crystal	symmetry	functional	bulk modulus [GPa]	experiment
skutterudite Ru4LaSb12	-	LAK	89	bulk modulus = 98 GPa (filled skutterudite)
BeMgSi2As4	#82	r2SCAN	73	-
NiErBC	#129	r2SCAN	176	-
PdRh3Zr4	#6	r2SCAN	152	-
ZnRu4Si3	#166	r2SCAN	262	-
TaFe2Ge	#225	r2SCAN	194	-
VFe2Co	P4/mmm	r2SCAN	160	-
ruthenium(III) bromide	#59	r2SCAN+rVV10	19	bulk modulus = 14 GPa (beta, chain structure with Ru-Ru dimers, 300 K, high-pressure synchrotron powder XRD)
Be2Si2AsP3	#5	PET-OMat-S (machine-learned potential)	88	-
FePd2Pt9	P4/mmm	r2SCAN	248	-
CuW2Ta3	#123	SevenNet-l3i5 (machine-learned potential)	221	-
Ba2AsTaO6	#225	PBEsol	152	-
Pd6CaGe4	#187	r2SCAN	142	-
sodium permanganate	#14	r2SCAN	23	-
AlBaGe3	#42	r2SCAN	58	-
ordered Ba0.75Sr0.25Ag	#6	r2SCAN	25	-
PdBa2Si3	#69	r2SCAN	62	-
NaZnSiO4H	#19	r2SCAN	73	-
ordered In0.5Al0.5S	#15	SG4	24	-
CaAlB3O7	Cmme	r2SCAN	198	-
In3Ca2	#43	r2SCAN	40	-
hcp Ru	P63/mmc	r2SCAN	340	bulk modulus = 320.8 GPa (298 K, isothermal)
C24H22Br6N4O2Pt	#2	r2SCAN+rVV10	16	-
Mn3Nb2Ti	#123	PET-OMat-S (machine-learned potential)	191	-
GaCo2La	#51	PBEsol	87	-
Ir2VTaCa	#119	r2SCAN	161	-
MoScAs22Te12Se24	#6	r2SCAN+rVV10	27	-
In2FeMnO6	#59	r2SCAN+U	186	-
SnAl5Ca2Sr3	#187	r2SCAN	40	-
ordered Hf0.875Zr0.125O2	#1	r2SCAN	220	-
Al5PAs3Sb	#44	PBEsol	70	-
Al5AuMoW	#25	PET-MAD-S 1.6 (machine-learned potential)	150	-